| Formula | Space group | Case | Theory | Remark | Result | measured |
|---|---|---|---|---|---|---|
| GaAs/Zn0.9375Hg0.0625Se heterojunction (substrate: GaAs(110)) | - | - | HSE06 + SOC | this method failed a lab check: barrier for electrons | conduction-band offset (Zn0.9375Hg0.0625Se minus GaAs) -0.035 eV | - |
| Ge2Si2IBr | #156 | - | rev-vdW-DF2 | - | crystallographic density Dx 4.16 g/cc; decomposition energy (negative if stable) 65 meV/atom | - |
| NbNO2F6 | #12 | - | HSE06+BSE | - | Eb (lowest direct exciton) 3.130 eV; E_opt (first bright exciton) 4.215 eV; index of refraction n at a wavelength of 589 nm accounting for electron-hole attraction 1.642 | - |
| chalcopyrite copper gallium telluride | #122 | - | r²SCAN+rVV10 | - | bandgap pressure coefficient αP 86.4 meV/GPa; calculated band gap volume deformation potential -4.99 eV; calculated dE_g^dir/d ln V -4.99 eV; modulus of hydrostatic compression 57.7 GPa | bulk modulus = 44 GPa (chalcopyrite) |
| D019 Mn3Ga | #194 | Hf substitutional on Mn (Hf_{Mn}), 1 of 18 replaced | r2SCAN | not the ground state | ΔE_sub 1.25 eV | - |
| WRh2Co | #40 | - | SevenNet-0 (machine-learned potential) | - | isotropic shear modulus μ (Hill approximation) 60.50 GPa; VRH Young's modulus 168.3 GPa; Poisson's ratio (Voigt–Reuss–Hill average) 0.391; isotropic aggregate VP 4.981 km s⁻¹; vt (polycrystal) 2.106 km s⁻¹; Debye temperature from elastic constants 296.6 K | - |
| spinel magnesium gallate | #227 | - | r2SCAN | - | average vibrational frequency of the magnesium atoms 357 cm^-1; average vibrational frequency of the gallium atoms 240 cm^-1; average vibrational frequency of the oxygen atoms 476 cm^-1 | - |
| RbTlTeSe4 | Cm | - | PBEsol | - | cell volume per atom 29.6 A^3/atom | - |
| Al2Zr2Se3S3 | #6 | - | PBEsol | - | calculated band gap 0.00 eV | - |
| Fe2PoCl8 | #12 | - | r²SCAN+U+rVV10 | - | cell volume per atom 27.0 A^3/atom | - |
| LiYH4 | #88 | - | an estimate of Ce³⁺'s light (r²SCAN+U ΔSCF and a learned potential's force constants) | in a strongly distorted host | estimated Stokes shift of the Ce³⁺ emission 0.50 eV; predicted full width at half maximum of each of the two Ce³⁺ emission sub-bands at room temperature 397 meV | - |
| HgCd5Cl12 | #12 | - | r²SCAN+rVV10 | - | cell volume per atom 24.8 A^3/atom | - |